cubic perovskite CaCoH3, double counting: fixed, kelvin: 600
functional: PBEsol+DMFT at 600 K with a fixed double counting
magnetic-ion contribution to the states at the poorer edge of the DMFT gap (0 if there is no gap or a wide band sets it): 0.00 %

RbGaPH (space group #156)
functional: r²SCAN shifted to the HSE06 gap
n(0): 2.41
ε∞: 5.82
refractive index at 589 nm: 2.63
long-wavelength Δn: 0.323
birefringence value (Δn) at λ = 589 nm: 0.445
photon energy at which the direct absorption coefficient reaches 1 μm⁻¹: 2.60 eV

4H-SiC, Li incorporated on the C sublattice, site 2a: 0 0 0.19
functional: r²SCAN with HSE06 band edges
remark: further charges may be stable
unpaired-spin count for q = +3: 0.00
unpaired-spin count for q = +2: 1
unpaired-spin count for q = +1: 0.00
unpaired-spin count for q = 0: 1
unpaired-spin count for q = -1: 0.00

Na2Zn(PO4)(OH) (space group P21/c), at 300 K
functional: r2SCAN meta-GGA
median heat-carrier speed: 2.5 km s⁻¹

Mg2SeS3 (space group #4)
functional: r²SCAN+rVV10
volume: 20 Å³/atom

Sr2YTaO6 (space group #12)
functional: HSE06 hybrid DFT
calculated minimum direct energy gap: 5.49 eV
calculated SOC-corrected band gap: 5.33 eV
calculated direct gap Eg,dir with spin-orbit coupling included: 5.43 eV
lab value: Sr2YTaO6 (P21/c): optical gap 4.7 eV (at room temperature, from the onset of optical absorption), band gap 4.7 eV (powder, diffuse reflectance)

RbK2Mn2F7 (space group I4/mmm)
functional: r²SCAN+U
me* (∥ ab): 0.52 m_e
electron effective mass along c: 0.56 m_e

LiCaPO4 (space group P31c)
functional: r2SCAN meta-GGA
magnitude of the Ca quadrupole coupling constant: 2.44 MHz
highest Ca NQR frequency: 0.499 MHz

MnRh4Zn5 (space group #12)
functional: r2SCAN meta-GGA
stiffness matrix element C46: -17.2 GPa

FeSbO4 (space group #119)
functional: r²SCAN+U
electron DOS mass mde: 0.53 m_e
effective density of states for electrons at T = 300 K: 9.6e+18 cm⁻³
E(next same-spin CB) − E(lowest CB): 0.19 eV
hole effective mass mh*: 5.9 m_e
density of states effective mass of holes: 15 m_e
Nv at 300 K: 1.5e+21 cm⁻³

Cd2ZnHg3S5Te (space group #1)
functional: PET-OMat-S (machine-learned potential)
polycrystalline transverse sound velocity: 1.691 km s⁻¹
Debye temperature from elastic constants: 188.6 K

HfNi2Al5 (space group #139)
functional: r2SCAN meta-GGA
volume: 14 Å³/atom

P21/m MoTe2(001) on I41/amd ZrSiO4(100)
functional: r²SCAN+rVV10
remark: this method failed a lab check: work of separation
work of separation: 0.32 J/m^2

BaCuAlP2 (space group #67)
functional: HSE06 hybrid DFT
calculated minimum direct energy gap: 1.30 eV
calculated SOC-corrected band gap: 0.86 eV

litharge (PbO), vanadium incorporated on the Pb sublattice
functional: HSE06 hybrid DFT
luminescence band width at 300 K for capture of an electron by the defect with charge +2: 0.59 eV

CuAuTe2Se2 (space group #13)
functional: r2SCAN meta-GGA
L*: 76
CIE 1976 a* coordinate: 0.00
CIE 1976 b* coordinate: 5
CIELAB chroma C*: 5

Ce2TiReN6 (space group #14)
functional: r2SCAN meta-GGA
average Ce Bader charge: 2.10 e
average Ti Bader charge: 2.06 e
average Re Bader charge: 2.34 e
average N Bader charge: -1.43 e

HgCd3Te4 (space group P-43m), In on Cd's site
functional: r²SCAN+rVV10 with HSE06 band edges
(0/+1) thermodynamic transition level below the conduction band edge: 0.01 eV

β-FeB (space group Pnma)
functional: r2SCAN meta-GGA
bare conduction-electron plasma energy Ep: 3.16 eV
LSPR quality factor −ε′/ε″ (λ = 633 nm): 0.00
solar energy absorption of an opaque layer: 43 %
VLT (10 nm film): 23 %
mean ε2 over 800–2500 nm (interband only, no Drude term): 41

CaBe2N2 (space group #140), T = 300 K
functional: r2SCAN meta-GGA
third- to second-order force ratio F3/F2 in percent at classical thermal displacements: 14
four-phonon scattering as a percentage of all scattering of heat-carrying phonons: 16
off-diagonal contribution to lattice thermal conductivity in percent: 3

Sr3Ag2Zn2P4 (space group #164)
functional: r2SCAN meta-GGA
shear modulus μ: 40.6 GPa
Young's modulus E: 101 GPa
Poisson's ratio: 0.24
crystallographic density Dx: 4.97 g/cm³
bulk modulus B: 63.5 GPa
elastic anisotropy (universal index): 0.10

Ce2CdZnAs2O2 (space group #115)
functional: r2SCAN meta-GGA
ΔHf: -2.0 eV per atom

BaSi4O9 (space group #150), Cr incorporated on the Si sublattice, Wyckoff position 6g (0.15, 0.66, 0.41), chemical potential limit giving the lowest defect formation energy
functional: r²SCAN with HSE06 band edges
E_form at the VBM (q = +2): -1.45 eV
E_form at the VBM (q = +1): -1.04 eV
E_form at the VBM (q = 0): 0.84 eV
E_form at the VBM (q = -1): 4.54 eV
E_form at the VBM (q = -2): 9.97 eV

C9H8INO2S (space group #2), under 1.5 GPa pressure
functional: r²SCAN50+SOC
calculated E_gap: 5.9 eV

SrAgIn3 (space group #107)
functional: r2SCAN meta-GGA
volume: 27 Å³/atom

Ba2MnTeO6 (space group #225)
functional: r²SCAN+U and HSE06
frequency of the most intense IR-active phonon: 596 cm⁻¹
integrated intensity of the strongest infrared absorption band: 2338 km/mol
sum of infrared (IR) band intensities: 6896 km/mol
max. polar LO freq.: 681 cm⁻¹

NbMn2 Laves phase, Si in dilute solid solution
functional: r2SCAN meta-GGA
remark: it replaces Mn; with a chemical potential of -0.08 eV for the replaced atom
ΔH_sol (elemental solute reference): -1.79 eV

ZrSn2N4 (space group R3m)
functional: r2SCAN meta-GGA
minimum optical phonon frequency ω_min at the Γ point (imaginary modes negative): 90.89 cm⁻¹
mean phonon thermal conductivity κph at a temperature of 300 K: 20.01 W m⁻¹ K⁻¹
lattice thermal conductivity κ⊥ (normal to c) at 300 K: 20.05 W m⁻¹ K⁻¹
c-axis lattice thermal conductivity at 300 K: 19.91 W m⁻¹ K⁻¹
mean phonon thermal conductivity κph at 300 K, excluding phonon-isotope scattering: 20.49 W m⁻¹ K⁻¹

Sr2CaBN3 (space group #123)
functional: r²SCAN, of the electrons alone, at long wavelengths
double refraction: 0.451
refraction index: 2.246

brunogeierite (Fe2GeO4), after r2SCAN+U structural relaxation
functional: G₀W₀@HSE06 with spin-orbit coupling
calculated E_gap: 2.5 eV
lab value: optical gap 2.3 eV (spinel, single crystal, approximate, optical absorption edge)

C14H6Dy2K2O18 (space group #2)
functional: HSE06 hybrid DFT
remark: 4f levels left out
calculated E_gap: 4.5 eV

C4H12Br4FeP (space group #216), +2% equibiaxial strain in (001)
functional: SevenNet-l3i5+D3(BJ) (machine-learned potential)
volume: 15 Å³/atom